Calculated properties

With r2SCAN, we obtain for Rb2HgZn3F12 in No. 11 a PDOS(E_F) of mercury 5d orbitals per eV per atom of Hg of 0.74, a PDOS(E_F) of zinc 3d orbitals per eV per atom of Zn of 0.33 and a PDOS(E_F) of fluorine 2p orbitals per eV per atom of F of 0.29.

With r2SCAN, we obtain for Sc3NiIr2 in No. 164 a N(E_F) including spin-orbit coupling of 0.48 per eV per atom and an atomization energy per atom with SOC of 5.80 eV per atom.

With r²SCAN+rVV10, we obtain for 1T-hafnium(IV) sulfide (temp. 600 K) a lattice thermal conductivity κ_L in the a direction of 8.6 W/(m K), a LTC along the b-axis of 8.6 W/(m K) and a κ_L,c of 1.4 W/(m K).

Calculations on ZrAuCuIn in No. 216 (same cell size and shape as ZrIrCuIn) with PBEsol yield a calculated band gap of 0.0 eV.

With r2SCAN, we obtain for Sr3CdF8 in No. 139 an atomic volume of 15 Å³ per atom.

Calculations on τ-Zr2Co21B6 with r2SCAN yield an imaginary part of the interband dielectric function at 3 eV of 17 and an imaginary part of the interband dielectric function at 5 eV of 8.3.

Calculations on the largely disordered Tl3Sr/Al2O3 interface, with 2 O/nm² at the interface with r²SCAN with HSE06 band edges (remark: a learned potential made the glass; doubtful) yield a hole Schottky barrier of 4.236 eV.

With HSE06+D3, we obtain for merenskyite (palladium ditelluride) a unit-cell edge length a of 4.001 Å and a lattice parameter c of 4.916 Å. Measurements on it find a = 4.024, c = 5.113 Å (113 K, diffraction).

With r²SCAN, against HSE06's band edges, we obtain for Fe substituting for Al in CuCdAlS3 in No. 8 an acceptor level position above E_v of 1.12 eV, an ionization energy of the deepest defect level, measured from the nearer band edge of 0.81 eV, a defect PL peak position of 0.95 eV and a defect capture barrier E_b (classical) of 1.31 eV.

With PBEsol, we obtain for Eu (europium) in No. 229 an atomic volume of 38 Å³ per atom.

With r²SCAN+U, we obtain for CdPuO4 in No. 65 a Pu-site μ_spin magnitude (incl. SOC) of 1.79 μB.

With r²SCAN+rVV10, we obtain for MnTa2S5 in No. 63 a closest Mn–S contact distance of 2.27 Å and a closest Ta–S contact distance of 2.44 Å.